Calculated properties

compound & symmetry & case & theory & remark & result & experiment \\
\hline
MnAl2Te4 & I-4 & - & r2SCAN+SOC & - & magnetic anisotropy constant 0.058 MJ/m³; magnetic anisotropy energy 0.080 meV per magnetic atom & - \\
hexagonal Cd$_{2}$Pr & #191 & - & r²SCAN & - & wavelength (dip in reflectance) 510 nm; reflectance (dip in reflectance) 49 % & - \\
monoclinic Ag$_{2}$GaO$_{4}$V & #12 & - & GGA-PBEsol & - & formation energy -1.44 eV/atom & - \\
trigonal K$_{2}$O$_{7}$Si$_{2}$Sn$_{2}$ & #164 & 300 K & r²SCAN & - & lattice thermal conductivity 3.8 W/(m K); isotopically pure lattice thermal conductivity 3.8 W/(m K); lattice thermal conductivity in 100 nm grains 2.9 W/(m K); lattice thermal diffusivity 1.9 mm²/s; isochoric heat capacity 1.96 MJ/(m³ K); heat capacity weighted anharmonic linewidth percent of frequency 2.3 & - \\
Rb3Au3As2 & R-3m & - & r2SCAN+rVV10 & - & field gradient's asymmetry (As) 0.00 & - \\
MnV2O5 & Cmcm & - & r2SCAN+U & - & mean electron effective mass 4.10 m_e & - \\
CsBiHgBr6 & P312 & - & r2SCAN+rVV10 shifted to the HSE06 gap & - & refractive index at 589 nm (across c) 2.03; refractive index at 589 nm (along c) 2.01 & - \\
monoclinic O$_{6}$Si$_{2}$Ti & #15 & manganese atom occupying a titanium lattice site, at the defect's most favorable μ limit & r2SCAN with HSE06 band edges & further charges may be stable & formation energy with Fermi level at valence band top (charge -1) 3.92 eV; formation energy with Fermi level at valence band top (charge -2) 8.51 eV & - \\
rhombohedral ordered ZnSe$_{0.25}$S$_{0.75}$ & #160 & nickel atom occupying a zinc lattice site, Wyck. 3a, frac. coords. 0 0 0 & r2SCAN with HSE06 band edges & - & unpaired electrons (charge +1) 3; unpaired electrons (charge 0) 2; unpaired electrons (charge -1) 1 & - \\
rhombohedral Hf$_{2}$NSe & #160 & - & GGA-PBEsol & - & formation energy -1.43 eV/atom & - \\
orthorhombic NiPt$_{2}$Zn & #65 & - & HSE12s & doubtful: the cell isn't fully relaxed & density of states within about 0.2 eV of the Fermi level 0.290 states/eV per atom; mean Fermi velocity 7.108 10⁵ m/s & - \\
zircon-type erbium(III) phosphate & - & T = 600 K & r²SCAN & - & lattice thermal conductivity within one 100 nm grain (a) 4.9 W/(m K); lattice thermal conductivity within one 100 nm grain (b) 4.9 W/(m K); lattice thermal conductivity within one 100 nm grain (c) 6.1 W/(m K) & - \\
A-type O$_{3}$Sm$_{2}$ & - & 300 K & r²SCAN & - & frequency below which heat is carried (50%) 68 cm-1; frequency below which heat is carried (90%) 290 cm-1 & - \\
tetragonal O$_{4}$PY & - & - & BLYP & - & volume 12.6 Å³/atom & volume = 11.87 Å³/atom (diffraction) \\
film of amorphous Dy$_{0.6}$Ga$_{0.4}$O$_{1.5}$ on 4H-SiC & - & - & r²SCAN & a learned potential made the glass & insulator density 7.137 g/cm³; insulator's optical permittivity 3.650 & - \\
hexagonal AuBaGaPt$_{3}$ & #187 & - & r²SCAN & - & resistivity times mean free path along worst axis 30.6 ×10⁻¹⁶ Ω m² & - \\